HSE06 run on Sr3BiMn2Ti2O12 (C2/m, No. 12) finished: calculated lowest direct bandgap = 1.94 eV, calculated band gap including spin-orbit coupling = 1.83 eV
r2SCANh run on TlTaS3 (Pnma, No. 62) finished: calculated lowest direct bandgap = 1.24 eV [experiment: band gap 0.78 eV (chain structure of edge-sharing double octahedra, powder, optical measurement)]
HSE06 run on In2GeTe (I-42d, No. 122) finished: calculated lowest direct bandgap = 0.41 eV, calculated band gap including spin-orbit coupling = 0.23 eV
HSE06 run on Sr8P5F (I-4, No. 82) finished: calculated lowest direct bandgap = 1.70 eV, calculated band gap including spin-orbit coupling = 1.68 eV
HSE06 run on CuPt-ordered InGaP2 (R3m) finished: calculated lowest direct bandgap = 1.48 eV, calculated band gap including spin-orbit coupling = 1.45 eV, crystallographic density Dx = 4.45 g/cm³, E_hull (compound itself excluded from the hull) = 40 meV atom⁻¹ [experiment: band gap 1.85 eV (CuPt-ordered, 298 K, ordered alloy, smallest gap observed), band gap 1.8 eV (spontaneously ordered sample, approximate value)]
HSE06 run on CsCuZrSe3 (Cmcm) finished: calculated lowest direct bandgap = 1.00 eV, calculated band gap including spin-orbit coupling = 0.97 eV
r2SCAN+rVV10 run on C32H40N2O4 (P1) finished: calculated lowest direct bandgap = 3.16 eV
HSE06 run on CdSbAs (Pna21, No. 33) finished: calculated lowest direct bandgap = 1.13 eV
HSE06 run on Ba4CoNbO8 (Cmmm) finished: calculated lowest direct bandgap = 3.15 eV
HSE06 run on SrPdWO6 (P312, No. 149) finished: calculated lowest direct bandgap = 3.29 eV, calculated band gap including spin-orbit coupling = 3.11 eV, calculated smallest direct gap including spin–orbit coupling (SOC) = 3.20 eV
HSE06 run on GdI2Cl (C2/m, No. 12) finished: calculated lowest direct bandgap = 3.89 eV, calculated band gap including spin-orbit coupling = 3.45 eV
HSE06 run on CaZn2Te3 (Cc, No. 9) finished: calculated lowest direct bandgap = 2.45 eV, calculated band gap including spin-orbit coupling = 2.23 eV
HSE06 run on Sr2FeSbO6 (P21/c) finished: calculated lowest direct bandgap = 3.48 eV, calculated band gap including spin-orbit coupling = 3.47 eV
HSE06 run on KPbBiSe3 (P21/m, No. 11) finished: calculated lowest direct bandgap = 1.72 eV, calculated band gap including spin-orbit coupling = 0.86 eV, calculated smallest direct gap including spin–orbit coupling (SOC) = 1.10 eV [experiment: KPbBiSe3 (cubic, Fm-3m): band gap 0.58 eV]
HSE06 run on PbTi2O6 (C2/m, No. 12) finished: calculated lowest direct bandgap = 2.54 eV
HSE06 run on PrPmIn2Te4 (P2/m, No. 10) (remark: 4f levels left out) finished: calculated lowest direct bandgap = 0.28 eV
r2SCAN run on CsS2IO8 (C2/m, No. 12) finished: calculated lowest direct bandgap = 3.27 eV, calculated band gap including spin-orbit coupling = 3.03 eV
r2SCAN+rVV10 run on C7H11ClN2O2S (P-1) finished: calculated lowest direct bandgap = 3.51 eV
HSE06 run on Al16P8I13Br11 (P1) finished: calculated lowest direct bandgap = 3.05 eV
r2SCAN run on CsNa2CuO2 (Pnnm, No. 58) finished: calculated lowest direct bandgap = 2.19 eV
HSE06 run on Sr3(BO3)2 (R-3c) finished: calculated lowest direct bandgap = 6.45 eV
HSE06 run on Bi4B6O15 (C2/c, No. 15) finished: calculated lowest direct bandgap = 4.66 eV, calculated band gap including spin-orbit coupling = 4.02 eV, calculated smallest direct gap including spin–orbit coupling (SOC) = 4.05 eV
HSE06 run on CsMnGaF6 (Imma, No. 74) finished: calculated lowest direct bandgap = 4.68 eV
HSE06 run on Li2PbTiCl8 (P-1, No. 2) finished: calculated lowest direct bandgap = 2.54 eV, calculated band gap including spin-orbit coupling = 2.47 eV, calculated smallest direct gap including spin–orbit coupling (SOC) = 2.49 eV
HSE06 run on AgCu2ZrCl8 (P-1, No. 2) finished: calculated lowest direct bandgap = 1.04 eV
HSE06 run on CuCdAlS3 (Cm, No. 8) finished: calculated lowest direct bandgap = 1.93 eV
HSE06 run on Cs2TiI6 (Fm-3m, No. 225) finished: calculated lowest direct bandgap = 1.82 eV
HSE06 run on CaYPuO6 (P-31c) finished: calculated lowest direct bandgap = 3.21 eV
an optimally tuned hybrid with spin-orbit coupling run on Li2In2GeS6 (Cc), on the r2SCAN structure finished: calculated lowest direct bandgap = 3.82 eV [experiment: band gap 3.45 eV (powder)]
r2SCAN+U run on Ag2FeInO4 (P-3m1, No. 164) finished: calculated lowest direct bandgap = 1.24 eV
HSE06 run on Mg3Ni5O8 (R-3m, No. 166) finished: calculated lowest direct bandgap = 4.74 eV
HSE06 run on C18H15FN2O2 (P-1, No. 2) finished: calculated lowest direct bandgap = 3.93 eV, calculated band gap including spin-orbit coupling = 3.84 eV